Computed values

r²SCAN+rVV10 predicts that a self-trapped electron in orthorhombic BiSbSe3 (space group Pnma) (remark: no self-trapped carrier was found) has a trapping energy E_trap of 0.00 eV. DFT (r2SCAN) predicts that tetragonal cadmium diphosphide has a Cd-site V_zz of -4.82 ×10²¹ V/m² and an asymmetry parameter of the electric field gradient at Cd of 0.49. DFT (r2SCAN) predicts that PbCdSn2S4 (space group Imma, #74) has a crystal density of 5.913 g/cc, a mean nearest-neighbour (NN) spacing of 2.854 angstrom, a lattice parameter a of 8.155 angstrom, a lattice parameter b of 8.177 angstrom, a unit-cell parameter c of 11.54 angstrom and an average nearest-neighbor distance at the 6-coordinate S site of 2.888 angstrom. r²SCAN+rVV10 gives CaLaN (space group P3m1) a C_abs/V of a small sphere in water (400–700 nm) of 21 μm²/μm³ and a C_abs/V of a small sphere in water (700–1350 nm) of 12 μm²/μm³. r²SCAN+rVV10 gives Na3GdCl6 (space group R3, #146) an electron density-of-states effective mass of 33 m_0, a conduction-band effective DOS at 300 K of 4.8e+21 per cm³, a gap to the next-higher conduction band in the same spin channel of 0.05 eV, a spin splitting between the conduction band edges of 1.22 eV, a hole effective mass of 5.1 m_0 and a m_h* (DOS) of 3.2 m_0. r²SCAN+rVV10 predicts that HgGaPaCl6 (space group P-31c, #163) has a Cl-site V_zz of 3.19 ×10²¹ V/m², an asymmetry parameter of the electric field gradient at Cl of 0.82, a magnitude of C_Q(Cl) of 6.31 MHz and a highest pure quadrupole resonance frequency of chlorine of 3.49 MHz. hybrid DFT (HSE06) gives MnHfF6 (space group C2/m) a maximum absolute site-projected moment within Mn spheres of 4.24 μB. hybrid DFT (HSE06) predicts that Ru on B's site in h-BN (space group P63/mmc) (remark: further charges may be stable) has a (3-/2-) charge transition level above the VBM of 5.45 eV. DFT (r2SCAN) predicts that Zn2OSe (space group I-42d, #122) (remark: signs depend on the cell's orientation) has an optical-phonon contribution to the Pockels tensor element r41 of -0.66 pm/V and an optical-phonon contribution to the Pockels tensor element r63 of -0.46 pm/V. DFT-LDA predicts that the Nb5Ga4(21-31) surface (space group P63/mcm, #193) has a γ_surf of 2.48 J/m2. DFT-LDA gives dipotassium peroxide (KO) (space group P63/mmc, #194) a computed direct band gap of 2.382 eV. DFT (r2SCAN) predicts that Ba2DyReO6 (space group Fm-3m) has a shear modulus of 70.2 GPa, a Young modulus of 183 GPa, a negative ratio of transverse to axial strain of 0.31, a crystal density of 8.12 g/cc, an inverse volume compressibility of 157 GPa and a universal anisotropy factor A_U of 0.10. DFT (r2SCAN) gives Ba3TiTa4O15 (space group Pc, #7) an electron mass parallel to the a-axis of 0.40 m_0, an electron mass parallel to the c-axis of 2.1 m_0 and an electron mass parallel to the b-axis of 2.8 m_0. DFT (r2SCAN) gives LiGeTaO5 (space group P21/c, #14) a static ε_r of 18.0. r²SCAN+rVV10 gives TlEuS2 (space group R-3m) a Tl-site V_zz of -5.56 ×10²¹ V/m², an asymmetry parameter of the electric field gradient at Tl of 0.00, a S-site V_zz of 3.62 ×10²¹ V/m², an asymmetry parameter of the electric field gradient at S of 0.00, a magnitude of C_Q(S) of 6.07 MHz and a highest pure quadrupole resonance frequency of sulfur of 3.04 MHz. DFT (PBEsol) predicts that lanthanum orthoniobate (LaNbO4) (space group P2/c, #13) (remark: without LO-TO splitting) has a highest phonon wavenumber at q = 0 (without LO–TO splitting) of 773 cm^-1. In the lab, LaNbO4 (monoclinic fergusonite, C2/c) shows a highest zone-centre phonon of 803.4 cm⁻¹ (powder, 300 K, Raman spectroscopy). hybrid DFT (HSE06) predicts that an arsenic-on-boron antisite in quartz-type boron arsenate (remark: further charges may be stable) has a (0/2+) charge transition level above the VBM of 2.90 eV and a (0/2+) charge transition level below the CBM of 3.66 eV. DFT (r2SCAN) gives LaZn2As2 (space group P-3m1, #164) a plasma frequency ω_p of 3.92 eV, an rms electron group velocity at E_F of 6.15 ×10⁵ m/s, a figure of merit ρ_0λ of 20.2 ×10⁻¹⁶ Ω m², a lowest free-carrier plasma energy of 1.38 eV, a maximum plasma frequency of 4.70 eV and a best-axis ρλ of 14.2 ×10⁻¹⁶ Ω m². vdW-DF3-opt2 gives Sr2SCl2 (space group P-3m1, #164) an atomic volume of 28.2 Å3/atom. r²SCAN + SOC predicts that valence-band holes in InGaSnF6 (space group P3m1, #156) has a S (600 K, doping 1e+18 cm⁻³) of 801 μV/K, a S (600 K, doping 1e+19 cm⁻³) of 603 μV/K, a S (600 K, doping 1e+20 cm⁻³) of 404 μV/K and a S (600 K, doping 1e+21 cm⁻³) of 206 μV/K. DFT (r2SCAN) gives La2YScS6 (space group P21/c) a constant-volume specific heat (Cv, 298 K) of 0.381 J/g·K. r²SCAN with HSE06 band edges predicts that a Ni3Fe electrode on a-HfSiO4 (remark: a learned potential made the glass; doubtful) has a p-type SBH of 4.28 eV. DFT (r2SCAN) predicts that Cu2ZnSnS2Se2 (space group Fmm2, #42) has a lattice parameter a of 7.794 angstrom, a lattice parameter b of 7.878 angstrom, a unit-cell parameter c of 11.15 angstrom, a crystal density of 5.173 g/cc and a mean nearest-neighbour (NN) spacing of 2.352 angstrom. r²SCAN+rVV10 predicts that C16H24N6O10 (space group P-1, #2) has a hole effective mass m_h* at 2° from [100] of 3.0 m_0 and an effective mass of holes at 3° to the b-axis of 17 m_0.